Computed values

PET-MAD-S 1.6 (machine-learned potential) predicts that wurtzite-derived beryllium silicon nitride has a formation energy of -1.43 eV per atom.

vdW-DF-cx predicts that MAX-phase chromium aluminum carbide has a formation energy of -0.22 eV per atom.

PET-OMat-S+D3(BJ) (machine-learned potential) predicts that tetragonal MgScNS (P4/mmm, #123) has a formation energy of -1.49 eV per atom.

r2SCAN gives cubic Pd₆HfO₈ (Fm3̄m, #225) a formation energy of -1.18 eV per atom.

r2SCAN+SOC predicts that tetragonal CaZr₂Pt₂ (I4/mmm, #139) has a formation energy of -0.92 eV per atom.

MACE-MPA-0 (machine-learned potential) gives rhombohedral Cd₃In₂O₆ (R3m, #160) a formation energy of -1.38 eV per atom.

PET-OMat-S+D3(BJ) (machine-learned potential) predicts that LuAlCl6 (C2) has a formation energy of -2.19 eV per atom.

r2SCAN+U+rVV10 predicts that rhombohedral NaTl₃VCl₆ (R3̄m, #166) has a formation energy of -1.40 eV per atom.

r2SCAN gives orthorhombic Sr₃ZrO₅ (Immm, #71) a formation energy of -3.21 eV per atom.

r2SCAN gives monoclinic La₂PtCu₂ (C2/m, #12) a formation energy of -0.57 eV per atom.

r2SCAN+rVV10 gives K4MnS4 (P42/nmc) a formation energy of -1.19 eV per atom.

r2SCAN gives Mg3(SO4)2(OH)2 (P43212) a formation energy of -2.08 eV per atom.

r2SCAN+rVV10 gives Pb3SSeTe (C2/m) a formation energy of -0.61 eV per atom.

PET-OMAD-S (machine-learned potential) predicts that Sn2SiC (R3m) has a formation energy of 0.42 eV per atom.

r2SCAN gives β-Na₂CuP₂O₇ a formation energy of -2.17 eV per atom.

r2SCAN+U predicts that Y3TiO6 (R-3) has a formation energy of -3.77 eV per atom.

r2SCAN+rVV10 predicts that tetragonal TlBiSe₄ (P4/nbm, #125) has a formation energy of -0.28 eV per atom.

PET-OMAD-S (machine-learned potential) predicts that TiRuAl6 (P4/mmm) has a formation energy of -0.33 eV per atom.

r2SCAN predicts that a statistically disordered mixed crystal of MnIr₀.₅Pd₀.₅ (P4/mmm, #123) has a formation energy of -0.46 eV per atom.

r2SCAN+rVV10 predicts that hexagonal NaMgBr₃ (P6̄c2, #188) has a formation energy of -1.69 eV per atom.

r2SCAN gives hexagonal InGaO3 (P63/mmc) a formation energy of -1.97 eV per atom.

HSE06+D3 gives hexagonal GdRu₂ (P6₃/mmc, #194) a formation energy of -0.29 eV per atom. Experiment gives it a formation enthalpy of -65.1 kJ/mol (powder, direct synthesis calorimetry).

r2SCAN predicts that trigonal KRb₂Nb₃O₉ (P3m1, #156) has a formation energy of -2.77 eV per atom.

PBEsol gives TaNi4Al3 (P4/mmm) a formation energy of -0.56 eV per atom.

r2SCAN+rVV10 gives monoclinic GeTeS₄ (C2, #5) a formation energy of -0.07 eV per atom.

PET-OMat-S (machine-learned potential) gives Ti6NbWFe4 (I4/mmm) a formation energy of -0.24 eV per atom.

r2SCAN+rVV10 gives orthorhombic BaCeCuSeS₂ (Cmcm, #63) a formation energy of -1.91 eV per atom.

r2SCANh gives hexagonal ReB₄ (rhenium tetraboride) (P6₃/mmc, #194) a formation energy of -0.21 eV per atom.

r2SCAN gives LaOS (Cmce) a formation energy of -2.90 eV per atom.

LAK gives α-potassium hydrogen fluoride (I4/mcm, #140) a formation energy of -2.48 eV per atom. In the lab, KHF2 (I4/mcm) shows a formation enthalpy of -219.98 kcal/mol (298 K).

PBEsol gives tetragonal Ni₂CuAuSn₈ (P4/mmm, #123) (1 + 1 superlattice) a formation energy of -0.14 eV per atom.

PBEsol predicts that InGa3Al4Sb8 (C2) has a formation energy of -0.10 eV per atom.